| Crystal | Space group | System | Functional | Remark | Result | measured |
|---|---|---|---|---|---|---|
| potassium platinum antimonide (K2PtSb2) | Cmcm, orthorhombic | (1 0 0) surface plane, 13.8 Å thick film | r²SCAN+D3(BJ)-ATM | - | surface energy 0.30 J/m² | - |
| Fm-3m Na2O(111) on P4mm BaTiO3(100) | - | - | r²SCAN+rVV10 | - | work of separation 1.57 J/m²; shortest distance across 1.80 Å; interface dipole -3.58 eV | - |
| ScTaO4 | Pnc2 | - | r²SCAN | - | energy above hull 17 meV/atom; cohesive energy 7.36 eV/atom; density 6.89 g/cm³; formation energy with spin-orbit coupling -3.462 eV/atom | - |
| CSO3ClF3 | P21/c, monoclinic | - | r²SCAN+rVV10 | - | energy above hull 69 meV/atom; cohesive energy 4.02 eV/atom; density 2.36 g/cm³ | - |
| intermetallic Sc6ZnIn | P4/mmm, tetragonal | - | r²SCAN | - | electrons per atom (filled shells, In 5p) 3.0; band centre from the Fermi level (filled shells, In 5p) -1.87 eV | - |
| BaRhAsO6 | P312, trigonal | - | r²SCAN | - | lowest optical phonon at the zone centre (negative if imaginary) 90.84 cm⁻¹ | - |
| chalcostibite copper antimony disulphide | - | Sb vacancy (V_Sb), at the chemical potential limit most favorable to the defect | r²SCAN+rVV10 with HSE06 band edges | further charges may be stable | formation energy with Fermi level in mid gap 1.26 eV | - |
| intermetallic CaAgGaAl2 | I4mm, tetragonal | - | HSE | - | energy of formation -0.37 eV per atom | - |
| rubidium palladium uranium sulfide (RbPdUS3) | Cmcm, orthorhombic | - | r²SCAN+rVV10 shifted to the HSE06 gap | - | calculated onset above band gap 0.19 eV; onset of direct absorption at 10 per μm 1.37 eV; direct absorption at 589 nm 26 per μm; efficiency of an ideal solar cell 0.5 μm thick by direct absorption 26.5 % | - |
| Re4S4Te3Se | R3m, rhombohedral | +0.5% (0001) biaxial strain | DFT-LDA | - | volume 20.2 Å³ per atom | - |
| barium scandium copper selenide (BaScCuSe3) | P21/m, monoclinic | Bi atom occupying a Se lattice site (Bi_Se) (next to 1 Cu and 2 Sc), on 1 of 12 sublattice sites | MACE-MPA-0 (machine-learned potential) | - | substitution energy 2.82 eV | - |
| Y4RuAu3 | P4/mmm | - | r²SCAN | - | energy of formation -0.78 eV per atom | - |
| zirconia–largely disordered Y3Mo interface, interfacial oxygen 4.5 nm⁻² | - | - | r²SCAN with HSE06 band edges | a learned potential made the glass; doubtful | hole barrier 4.427 eV | - |
| sodium iridium oxide (Na4IrO4) | I4/m, tetragonal | - | r²SCAN | - | Curie Weiss temperature -49 K | Curie-Weiss temperature -74 K (fitted between 100 and 400 K, from the magnetic susceptibility, on a powder) |
| SrCuInSe3 | P21/m | - | r²SCAN+rVV10 | - | isochoric specific heat at 298 K 0.288 J/(g K) | - |
| Pa2PN5 | C2/c | - | r²SCAN | - | energy above hull 0.0 meV/atom; cohesive energy 6.51 eV/atom; density 8.59 g/cm³; formation energy with spin-orbit coupling -1.519 eV/atom | - |
| PdNi7Ge2Si6 | Pm, monoclinic | neutral Ge-on-Ni antisite (Ge_Ni) (next to 2 Ni, 2 Pd and 6 Si), cell size N_atoms = 32 | r²SCAN | - | mean outward shift of the defect site's first shell of neighbours 0.099 Å; largest shift of a host atom 0.293 Å | - |
| Cs3AuI2 | P-3m1 | - | r²SCAN+rVV10 | - | density-of-states mass of the electrons 0.54 mₑ; density-of-states mass of the holes 7.58 mₑ; electrons' least distance to the next band, among the states near their edge 0.31 eV; electron mass in the lightest direction 0.30 mₑ; electron mass in the heaviest direction 0.85 mₑ; distance from the electrons' edge to the other spin's 0.00 eV | - |
| gallium aluminum nitride (GaAl3N4) | Cm, monoclinic | Ho atom occupying a Ga lattice site (Ho_Ga) | r²SCAN with HSE06 band edges | 4f levels left out | transition level above valence band (+1/0) 0.36 eV; transition level below conduction band (+1/0) 4.52 eV | - |
| ilmenite-type NaNbO3 | R-3 | - | r²SCAN | - | bulk over shear modulus 2.00; longitudinal sound speed 5.84 km/s; transverse sound speed 3.20 km/s; mean sound speed 3.57 km/s; Debye temperature 454 K; minimum lattice thermal conductivity 1.2 W/(m K) | - |
| silver diphosphide | P21/c, monoclinic | - | r²SCAN+SOC | The undoped crystal's own electrons and holes change the coefficient by 10 μV/K or more up to 10¹⁸ per cm³ at 900 K, and the second set's often at heavier doping and lower temperature too. Those values hang on the gap, and on giving electrons and holes the same relaxation time. r2SCAN usually makes a gap too narrow. HSE06 gives these bands a gap of 1.23 eV | undoped conductivity over relaxation time (best conducting, 600 K) 0.0023 ×10¹⁸ per Ω m s; undoped conductivity over relaxation time (best conducting, 900 K) 0.063 ×10¹⁸ per Ω m s; undoped conductivity over relaxation time (second, 600 K) 0.0022 ×10¹⁸ per Ω m s; undoped conductivity over relaxation time (second, 900 K) 0.062 ×10¹⁸ per Ω m s; undoped conductivity over relaxation time (third, 600 K) 0.0011 ×10¹⁸ per Ω m s; undoped conductivity over relaxation time (third, 900 K) 0.032 ×10¹⁸ per Ω m s | - |
| Rb4V6O12(TeO6)(TeO3)2 | R-3c, rhombohedral | - | r²SCAN | - | mean electron mass 34.00 electron masses | - |
| Cu2HgSiTe2Se2 | C2 | Mg on Cu's site | r²SCAN+rVV10 with HSE06 band edges | - | transition level above valence band (+1/0) 0.83 eV; transition level below conduction band (+1/0) 0.01 eV | - |
| barium strontium copper silicide (BaSrCu2Si2) | P-3m1, trigonal | - | PET-OMAD-S (machine-learned potential) | without LO-TO splitting | top optical phonon 294 cm⁻¹ | - |
| lutetium digermanate | C2/m, monoclinic | - | r²SCAN | - | percent change of axes for 1 percent of volume (a) 0.20; percent change of axes for 1 percent of volume (b) 0.51; percent change of axes for 1 percent of volume (c) 0.34 | - |
| ZrReSe4 | C2/m | - | MS-PBEl | - | density of states within about 0.4 eV of the Fermi level 0.463 states/eV per atom | - |
| lanthanum yttrium telluride (La6YTe8) | Fm-3m, cubic | - | r²SCAN+rVV10 | - | states at Fermi level with spin-orbit coupling 0.53 per eV per atom | - |
| LaRh2GeN | Cmcm, orthorhombic | - | r²SCAN | - | elastic constant (C44) 47.5 GPa; elastic constant (C55) 81.0 GPa; elastic constant (C66) 62.6 GPa | - |
| MoNbSeTe3 | P3m1 | - | rVV10 | - | net moment 0.10 μB per atom | - |
| intermetallic Pt4Cu5Al | P-1, triclinic | - | r²SCAN | - | mean Bader basin volume (Pt) 18.5 Å³; mean Bader basin volume (Cu) 10.7 Å³; mean Bader basin volume (Al) 5.1 Å³ | - |
| Sc4GeSe2S | P2/m, monoclinic | - | r²SCAN | - | lowest optical phonon at the zone centre (negative if imaginary) 106.6 cm⁻¹ | - |
| LaMg2Ga | Cmcm | - | r²SCAN | - | colour CIELAB (L*) 84; colour CIELAB (a*) 0.00; colour CIELAB (b*) -1; colour CIELAB (C*) 1 | - |